{"compound": "monoclinic K2TiOS2", "space_group": "#15", "method": "r2SCAN+rVV10", "ΔEf [eV per atom]": -1.99}
{"compound": "zinc-blende InP", "space_group": "F-43m", "system": "+0.75% biaxial strain in the (111) plane", "experiment": "unstrained InP (F-43m): volume = 25.03 Å³/atom (diffraction)", "method": "Vashishta (force field)", "volume per atom [Å³/atom]": 25.5}
{"compound": "hexagonal CsTiBr3", "space_group": "#194", "system": "(0001) biaxial strain, ε = +3%", "experiment": "unstrained CsTiBr3 (hexagonal, P63/mmc): a = 7.64, c = 6.16 Å", "method": "PBEsol", "lattice parameter a [Å]": 7.922, "length of lattice vector c [Å]": 5.773, "density [g/cm^3]": 4.451, "mean nearest-neighbor separation [Å]": 2.858, "d_min(Br–first shell) [Å]": 2.640, "distance from Br to its farthest first-shell neighbor [Å]": 2.640}
{"compound": "Cu2O containing 10^17.5 Na atoms/cm³, grown at 450 °C and anion richness 1 (0 = anion-poor, 1 = anion-rich)", "method": "r2SCAN", "remark": "an upper limit", "log₁₀(compensating charge density/cm⁻³)": 12}
{"compound": "AsPTe3", "space_group": "C2/m", "system": "sheet, 2 layers", "method": "r2SCAN+D3(BJ)", "remark": "doubtful", "cleaving energy [J m-2]": 0.46}
{"compound": "monoclinic MgZn2Cd3O6", "space_group": "#8", "method": "PBE", "harmonic mean of the directional hole effective masses [m0]": 0.306, "mixing energy relative to MgZn5O6 and MgCd5O6 in the Cm structure [meV per atom]": 14.15}
{"compound": "cubic ZnPt", "space_group": "#221", "method": "PBE", "calculated bandgap energy [eV]": 0.00}
{"compound": "InBN2", "space_group": "P-4m2", "method": "PBE", "ΘD (elastic) [K]": 640.3}